DFT results

Task: estimate the r²SCAN+rVV10 and r²SCAN result for As2S5 (arsenic pentasulfide) [Fdd2, No. 43].
Answer: frequency of the most intense Raman mode 176 cm^-1, percentage of the total Raman spectral area in the strongest line 17, absolute Raman scattering efficiency of the strongest line 1600 ×10⁻⁹ per cm per sr, sum of the scattering efficiencies of all Raman lines 9100 ×10⁻⁹ per cm per sr and average electronic permittivity ε_el 5.39

Task: estimate the DFT (r2SCAN) result for Ag2F7MgSc [Imm2, No. 44].
Answer: frequency of the most intense Raman mode 550 cm^-1, percentage of the total Raman spectral area in the strongest line 16, absolute Raman scattering efficiency of the strongest line 8.1 ×10⁻⁹ per cm per sr, sum of the scattering efficiencies of all Raman lines 52 ×10⁻⁹ per cm per sr and average electronic permittivity ε_el 2.49

Q: What does DFT (r2SCAN) give for Sc(H2PO4)3 [R3c]?
A: The frequency of the most intense Raman mode is 3380 cm^-1, the percentage of the total Raman spectral area in the strongest line is 12, the absolute Raman scattering efficiency of the strongest line is 27 ×10⁻⁹ per cm per sr, the sum of the scattering efficiencies of all Raman lines is 230 ×10⁻⁹ per cm per sr and the average electronic permittivity ε_el is 2.33.

Q: What does DFT (r2SCAN) give for Ag2S4SiSr [I222, No. 23]?
A: The frequency of the most intense Raman mode is 392 cm^-1, the percentage of the total Raman spectral area in the strongest line is 42, the absolute Raman scattering efficiency of the strongest line is 820 ×10⁻⁹ per cm per sr, the sum of the scattering efficiencies of all Raman lines is 2000 ×10⁻⁹ per cm per sr and the average electronic permittivity ε_el is 5.74.

Task: estimate the DFT (r2SCAN) result for high-temperature barium metasilicate.
Answer: frequency of the most intense Raman mode 594 cm^-1, percentage of the total Raman spectral area in the strongest line 21, absolute Raman scattering efficiency of the strongest line 28 ×10⁻⁹ per cm per sr, sum of the scattering efficiencies of all Raman lines 130 ×10⁻⁹ per cm per sr and average electronic permittivity ε_el 2.84

Task: estimate the DFT (r2SCAN) result for 4H-zinc selenide [P63mc, No. 186].
Answer: frequency of the most intense Raman mode 213 cm^-1, percentage of the total Raman spectral area in the strongest line 29, absolute Raman scattering efficiency of the strongest line 7.9 ×10⁻⁹ per cm per sr, sum of the scattering efficiencies of all Raman lines 27 ×10⁻⁹ per cm per sr and average electronic permittivity ε_el 6.35
Experimentally, ZnSe (cubic, F-43m) has an electronic permittivity of 5.9.

Task: estimate the DFT (r2SCAN) result for Cu2O [Cmcm].
Answer: frequency of the most intense Raman mode 96 cm^-1, percentage of the total Raman spectral area in the strongest line 75, absolute Raman scattering efficiency of the strongest line 1800 ×10⁻⁹ per cm per sr, sum of the scattering efficiencies of all Raman lines 2400 ×10⁻⁹ per cm per sr and average electronic permittivity ε_el 7.76
In the lab, Cu2O (Pn-3m) shows an electronic permittivity of 6.46.

Q: What does r²SCAN+rVV10 and r²SCAN give for PbIBr (lead bromide iodide) [Pnma, No. 62]?
A: The frequency of the most intense Raman mode is 57 cm^-1, the percentage of the total Raman spectral area in the strongest line is 40, the absolute Raman scattering efficiency of the strongest line is 2700 ×10⁻⁹ per cm per sr, the sum of the scattering efficiencies of all Raman lines is 6900 ×10⁻⁹ per cm per sr and the average electronic permittivity ε_el is 6.44.

Q: What does r²SCAN+rVV10 and r²SCAN give for AlInTe4Zn [I-4, No. 82]?
A: The frequency of the most intense Raman mode is 103 cm^-1, the percentage of the total Raman spectral area in the strongest line is 34, the absolute Raman scattering efficiency of the strongest line is 5400 ×10⁻⁹ per cm per sr, the sum of the scattering efficiencies of all Raman lines is 16000 ×10⁻⁹ per cm per sr and the average electronic permittivity ε_el is 8.03.

Task: estimate the DFT (r2SCAN) result for TlH2PO3 [Pna21].
Answer: frequency of the most intense Raman mode 2446 cm^-1, percentage of the total Raman spectral area in the strongest line 13, absolute Raman scattering efficiency of the strongest line 73 ×10⁻⁹ per cm per sr, sum of the scattering efficiencies of all Raman lines 550 ×10⁻⁹ per cm per sr and average electronic permittivity ε_el 3.00

Task: estimate the DFT (r2SCAN) result for Ba4O12Ta2W [R3m, No. 160].
Answer: frequency of the most intense Raman mode 324 cm^-1, percentage of the total Raman spectral area in the strongest line 22, absolute Raman scattering efficiency of the strongest line 230 ×10⁻⁹ per cm per sr, sum of the scattering efficiencies of all Raman lines 1000 ×10⁻⁹ per cm per sr and average electronic permittivity ε_el 4.44

Task: estimate the DFT (r2SCAN) result for half-Heusler HfIrSb [F-43m, No. 216].
Answer: frequency of the most intense Raman mode 163 cm^-1, percentage of the total Raman spectral area in the strongest line 53, absolute Raman scattering efficiency of the strongest line 3000 ×10⁻⁹ per cm per sr, sum of the scattering efficiencies of all Raman lines 5600 ×10⁻⁹ per cm per sr and average electronic permittivity ε_el 14.30

Task: estimate the DFT (r2SCAN) result for Ir5Th [P6/mmm, No. 191].
Answer: frequency of the most intense Raman mode 84 cm^-1

Q: What does DFT (r2SCAN) give for cristobalite silica [P41212, No. 92]?
A: The frequency of the most intense Raman mode is 419 cm^-1, the percentage of the total Raman spectral area in the strongest line is 43, the absolute Raman scattering efficiency of the strongest line is 28 ×10⁻⁹ per cm per sr, the sum of the scattering efficiencies of all Raman lines is 64 ×10⁻⁹ per cm per sr and the average electronic permittivity ε_el is 2.20.
Experimentally, it has an electronic permittivity of 2.2 (along c).

Task: estimate the DFT (r2SCAN) result for Ca2Ga2GeO7 [P21, No. 4].
Answer: frequency of the most intense Raman mode 585 cm^-1, percentage of the total Raman spectral area in the strongest line 15, absolute Raman scattering efficiency of the strongest line 40 ×10⁻⁹ per cm per sr, sum of the scattering efficiencies of all Raman lines 260 ×10⁻⁹ per cm per sr and average electronic permittivity ε_el 3.15

Q: What does DFT (r2SCAN) give for AlCu2GaO4 [P-3m1, No. 164]?
A: The frequency of the most intense Raman mode is 791 cm^-1, the percentage of the total Raman spectral area in the strongest line is 49, the absolute Raman scattering efficiency of the strongest line is 53 ×10⁻⁹ per cm per sr, the sum of the scattering efficiencies of all Raman lines is 110 ×10⁻⁹ per cm per sr and the average electronic permittivity ε_el is 5.35.

Q: What does DFT (r2SCAN) give for Bi2(SO4)3 (bismuth sulfate) [C2/c, No. 15]?
A: The frequency of the most intense Raman mode is 52 cm^-1, the percentage of the total Raman spectral area in the strongest line is 14, the absolute Raman scattering efficiency of the strongest line is 99 ×10⁻⁹ per cm per sr, the sum of the scattering efficiencies of all Raman lines is 730 ×10⁻⁹ per cm per sr and the average electronic permittivity ε_el is 3.20.

Q: What does r²SCAN+rVV10 and r²SCAN give for Bi4GeTe7 [P-3m1, No. 164]?
A: The frequency of the most intense Raman mode is 109 cm^-1, the percentage of the total Raman spectral area in the strongest line is 40, the absolute Raman scattering efficiency of the strongest line is 470000 ×10⁻⁹ per cm per sr, the sum of the scattering efficiencies of all Raman lines is 1.2e+06 ×10⁻⁹ per cm per sr and the average electronic permittivity ε_el is 27.22.

Task: estimate the DFT (r2SCAN) result for Cu3SSe2TaTe [Cm, No. 8].
Answer: frequency of the most intense Raman mode 222 cm^-1, percentage of the total Raman spectral area in the strongest line 27, absolute Raman scattering efficiency of the strongest line 1600 ×10⁻⁹ per cm per sr, sum of the scattering efficiencies of all Raman lines 5900 ×10⁻⁹ per cm per sr and average electronic permittivity ε_el 6.88

Q: What does r²SCAN+rVV10 and r²SCAN give for AlInS3 [Cmc21, No. 36]?
A: The frequency of the most intense Raman mode is 108 cm^-1, the percentage of the total Raman spectral area in the strongest line is 30, the absolute Raman scattering efficiency of the strongest line is 850 ×10⁻⁹ per cm per sr, the sum of the scattering efficiencies of all Raman lines is 2800 ×10⁻⁹ per cm per sr and the average electronic permittivity ε_el is 5.45.

Q: What does DFT (r2SCAN) give for CdMg5S6 [C2/m, No. 12]?
A: The frequency of the most intense Raman mode is 223 cm^-1, the percentage of the total Raman spectral area in the strongest line is 14, the absolute Raman scattering efficiency of the strongest line is 28 ×10⁻⁹ per cm per sr, the sum of the scattering efficiencies of all Raman lines is 190 ×10⁻⁹ per cm per sr and the average electronic permittivity ε_el is 5.28.

Q: What does DFT (r2SCAN) give for high-pressure clinoenstatite (MgSiO3) [C2/c]?
A: The frequency of the most intense Raman mode is 677 cm^-1, the percentage of the total Raman spectral area in the strongest line is 24, the absolute Raman scattering efficiency of the strongest line is 17 ×10⁻⁹ per cm per sr, the sum of the scattering efficiencies of all Raman lines is 71 ×10⁻⁹ per cm per sr and the average electronic permittivity ε_el is 2.78.
Measurements on MgSiO3 (Pbca) find an electronic permittivity of 2.76 (along a, 60 K, polarised infrared reflectance).

Task: estimate the DFT (r2SCAN) result for Ba4Hf3O12Ti [Amm2, No. 38].
Answer: frequency of the most intense Raman mode 555 cm^-1, percentage of the total Raman spectral area in the strongest line 40, absolute Raman scattering efficiency of the strongest line 250 ×10⁻⁹ per cm per sr, sum of the scattering efficiencies of all Raman lines 610 ×10⁻⁹ per cm per sr and average electronic permittivity ε_el 4.48

Task: estimate the r²SCAN+rVV10 and r²SCAN result for Ag2S2Se2SnSr [C2, No. 5].
Answer: frequency of the most intense Raman mode 217 cm^-1, percentage of the total Raman spectral area in the strongest line 40, absolute Raman scattering efficiency of the strongest line 6800 ×10⁻⁹ per cm per sr, sum of the scattering efficiencies of all Raman lines 17000 ×10⁻⁹ per cm per sr and average electronic permittivity ε_el 6.98